Computed values

TlRbO₂ (space group No. 160) / PET-OMAD-S (machine-learned potential) / lowest optical phonon at the zone centre (negative if imaginary): 63.50 cm⁻¹ / mean lattice thermal conductivity at 300 K: 3.787 W/(m K) / lattice thermal conductivity across the c axis at 300 K: 4.263 W/(m K) / lattice thermal conductivity along the c axis at 300 K: 2.835 W/(m K) / mean lattice thermal conductivity at 300 K with a single isotope of each element: 3.799 W/(m K)
amorphous Sc1O0.91N0.39 on GaN / dielectric-dependent PBE0 (remark: a learned potential made the glass) / calculated insulator gap: 3.968 eV
ScSr₈ (space group No. 139) / DFT (r2SCAN) / net moment: 0.00 μB/atom
Ta2NiGe (space group P21/m) / DFT (r2SCAN) / nearest neighbours (Ni–Ge): 2.32 Å / nearest neighbours (Ta–Ni): 2.57 Å
MnHg3Se4 (space group P-43m), -0.5% biaxial strain in the (111) plane / hybrid DFT (HSE06) / net moment: 0.62 μB/atom
CdHg3S2Te2 (space group R3m) / Stillinger-Weber (force field) (remark: without LO-TO splitting) / top optical phonon: 328 cm-1
Ba₃SbAs (space group No. 14) / r²SCAN+rVV10 / gap slope with pressure: -59.2 meV/GPa / calculated gap slope with log volume: 1.53 eV / calculated least direct gap slope with log volume: -0.71 eV / hydrostatic bulk modulus: 25.8 GPa
GaYSi (space group No. 74) / DFT (r2SCAN) / rms displacement along one axis at 0 K (Y): 0.039 Å / rms displacement along one axis at 0 K (Ga): 0.045 Å / rms displacement along one axis at 0 K (Si): 0.051 Å
AlTi₃N (space group No. 12) / DFT (r2SCAN) / permittivity at 633 nm (ε1): 2.2 / permittivity at 633 nm (ε2): 20
SnLi₂TeO₆ (space group No. 34), at a temperature of 300 K / DFT (r2SCAN) / lattice thermal conductivity: 3.0 W/(m K) / isotopically pure lattice thermal conductivity: 3.0 W/(m K) / lattice thermal conductivity in 100 nm grains: 2.3 W/(m K) / lattice thermal diffusivity: 1.1 mm²/s / isochoric heat capacity: 2.78 MJ/(m³ K) / heat capacity weighted anharmonic linewidth percent of frequency: 5.4
TiRu₂Si (space group No. 225) / r²SCAN + SOC / r2SCAN gap with the coupling: 0.08 eV; vs observed: band gap 0.24 eV (polycrystal)
NbO contact on CdZnTe₂(001) / r²SCAN with HSE06 band edges (remark: this method failed its lab check) / electron barrier: 0.97 eV / hole barrier: 0.51 eV
Al₄GaP₅ (space group No. 44), Al-site Si, 4d (0, 0.4, 0), growth limit minimizing the defect's ΔHf / r²SCAN with HSE06 band edges / formation energy with Fermi level in mid gap: -0.10 eV
CuSm₃SiS₇ (space group No. 173), at a temperature of 300 K / DFT (r2SCAN) / lattice thermal conductivity: 2.5 W/(m K) / isotopically pure lattice thermal conductivity: 2.5 W/(m K) / lattice thermal conductivity in 100 nm grains: 1.6 W/(m K) / lattice thermal diffusivity: 1.4 mm²/s / isochoric heat capacity: 1.77 MJ/(m³ K) / heat capacity weighted anharmonic linewidth percent of frequency: 1.7
V₃Ba₅O₁₂F apatite, F vacancy / r²SCAN with HSE06 band edges / emission width at 300 K (hole capture at charge 0): 0.49 eV
CdMgGe₂P₄ (space group No. 17) / AMSET (on r²SCAN's bands) / mobility of electrons in the cell: 256.7 cm²/(V s) / mobility of holes in the cell: 310.0 cm²/(V s)
kesterite ZnAg₂GeS₄ / DFT (r2SCAN) / static permittivity: 9.2
In3GaSb4 (space group P-43m) / HSEsol / net moment: 0.00 μB/atom
SnIrRhZr (space group No. 216) / DFT (r2SCAN) / plasma frequency: 1.51 eV / rms Fermi velocity: 2.13 ×10⁵ m/s / resistivity times mean free path: 58.4 ×10⁻¹⁶ Ω m²
Al₂Pt₄MgY (space group No. 166) / DFT (r2SCAN) / absorption of a small sphere in water (400 to 700 nm): 23 μm²/μm³ / absorption of a small sphere in water (700 to 1350 nm): 3.5 μm²/μm³
CdMg4O5 (space group I-4m2) / DFT (r2SCAN) / lowest optical phonon at the zone centre (negative if imaginary): 77.75 cm⁻¹ / mean electronic relative permittivity: 3.243 / long-wavelength refractive index (mean over directions): 1.801 / birefringence (extraordinary less ordinary index): -0.011
aluminium monosulfide (space group No. 42) / r²SCAN+D3(BJ) / lowest optical phonon at the zone centre (negative if imaginary): 86.07 cm⁻¹
Sn₂Pd₉Hf (space group No. 123) / DFT (r2SCAN) / density of states within about 0.4 eV of the Fermi level: 0.234 states/eV per atom / shear modulus (Hill average): 71.03 GPa / Young's modulus (Hill average): 187.5 GPa / elastic constant C11: 247.1 GPa / elastic constant C12: 141.2 GPa / elastic constant C13: 135.7 GPa
Na2HoMoO4(PO4) (space group Ibca) / r²SCAN shifted to the HSE06 gap (remark: 4f levels left out) / onset of direct absorption at 1 per μm: 5.78 eV / calculated onset above band gap: 0.03 eV / onset of direct absorption at 10 per μm: 6.04 eV / direct absorption at 589 nm: 0.00 per μm / efficiency of an ideal solar cell 0.5 μm thick by direct absorption: 0.0 %
Ni₃LaGe₂ (space group No. 194) / DFT (r2SCAN) / mean Bader basin volume (La): 22.3 Å³ / mean Bader basin volume (Ni): 13.1 Å³ / mean Bader basin volume (Ge): 17.7 Å³
β-sodium metagallate / strained cells' levels (r²SCAN, without spin-orbit coupling) / electrons' deformation potential: 2.1 eV
Li2Si2O5 (space group Ccc2) / DFT (r2SCAN) / elastic constant (C44): 40.7 GPa / elastic constant (C55): 68.5 GPa / elastic constant (C66): 58.1 GPa
CsO2 (space group C2/m) / DFT (r2SCAN) / elastic constant (C46): -4.7 GPa
Y₂La₄Ca (space group No. 166) / DFT (r2SCAN) / electrons per atom (filled shells, La 5d): 2.4 / band centre from the Fermi level (filled shells, La 5d): -0.94 eV / electrons per atom (filled shells, La 4f): 0.1 / band centre from the Fermi level (filled shells, La 4f): -0.64 eV / electrons per atom (filled shells, Y 4d): 1.9 / band centre from the Fermi level (filled shells, Y 4d): -0.86 eV
NASICON-type RbSn₂P₃O₁₂, O vacancy, 18f site at (0.03, 0.83, 0.1), most favorable growth conditions for the defect / r²SCAN with HSE06 band edges / formation energy with Fermi level at valence band top (charge +2): -4.36 eV / formation energy with Fermi level at valence band top (charge +1): -0.88 eV / formation energy with Fermi level at valence band top (charge 0): 1.46 eV / formation energy with Fermi level at valence band top (charge -1): 6.58 eV / formation energy with Fermi level at valence band top (charge -2): 11.77 eV
InSnBi (space group Pnma) / DFT (r2SCAN) / density of states within about 0.4 eV of the Fermi level: 0.511 states/eV per atom
ScCa₂LiTe₄ (space group No. 10) / r²SCAN+rVV10 / field gradient Vzz (Li): 0.023 ×10²¹ V/m² / field gradient's asymmetry (Li): 0.16 / quadrupole coupling size (Li): 0.023 MHz / highest NQR line (Li): 0.011 MHz / field gradient Vzz (Sc): -1.82 ×10²¹ V/m² / field gradient's asymmetry (Sc): 0.07